Simulation summary

compound, space group, case, theory, result, expt.
Sc4Ru3Fe, I4/mmm, -, DFT (PBEsol), enthalpy of formation -0.38 eV per atom, -
rhombohedral Ru, R-3m, -, DFT (r2SCAN), maximum ρλ over the transport axes 9.69 ×10⁻¹⁶ Ω m², -
Rb2AuH5, I4mm, "+3.6% biaxial strain in the (001) plane, other dimensions held", DFT (PBEsol), calculated bandgap 1.70 eV, -
Zn(N3)2, P21/c, "P on N's site, site 4e at 0.41 0.57 0.82, in equilibrium with the phases into which the crystal would decompose", r2SCAN+rVV10 with HSE06 band edges, formation energy (EF = Eg/2) 3.86 eV, -
triclinic Zn2Cd4Se2Te3S, P1, -, PET-MAD-S 1.6 (machine-learned potential), Voigt–Reuss–Hill shear modulus 17.07 GPa; VRH-averaged elastic modulus E 45.66 GPa; maximum phonon frequency at Γ (simulation cell) 276.3 cm^-1; alloy formation enthalpy from the Cmc21 parent compounds Cd2ZnSeTe2 and Cd2ZnSeS2 11.88 meV atom⁻¹; polycrystalline Poisson's ratio ν (Hill average) 0.337; polycrystalline longitudinal sound velocity 3.550 km/s, -
tetragonal Ni2MoNbTi4, P4/mmm, -, r2SCAN+rVV10, volume 14.8 Å3/atom, -
LiAgS, F-43m, -, AM05, lowest zone-centre optic mode frequency (negative when imaginary) 142.9 cm^-1, -
COS, R3m, -, r2SCAN and r2SCAN+rVV10, static k value 2.7, -
cubic ZnO2, -, interstitial hydrogen atom (H(i)), hybrid DFT (HSE06), (0/1+) donor level above the valence band 0.49 eV; (0/1+) donor level below the conduction band 3.98 eV; (1-/0) acceptor level above the valence band 0.99 eV; (1-/0) acceptor level below the conduction band 3.48 eV, -
orthorhombic AlNiHf2, Pmm2, -, DFT (PBEsol), calculated bandgap 0.00 eV, -
monoclinic In2BaO4, P21/m, "interstitial hydrogen atom (H(i)), in the growth regime where the defect forms most readily", r2SCAN with HSE06 band edges, "defect formation energy ΔHD,q (q = +1, EF = EV) -1.88 eV; defect formation energy ΔHD,q (q = -1, EF = EV) 5.12 eV", -
orthorhombic TaP, Cmcm, -, DFT (r2SCAN), calculated bandgap 0.00 eV, "TaP (I41md): band gap = 0 eV (metallic, no gap)"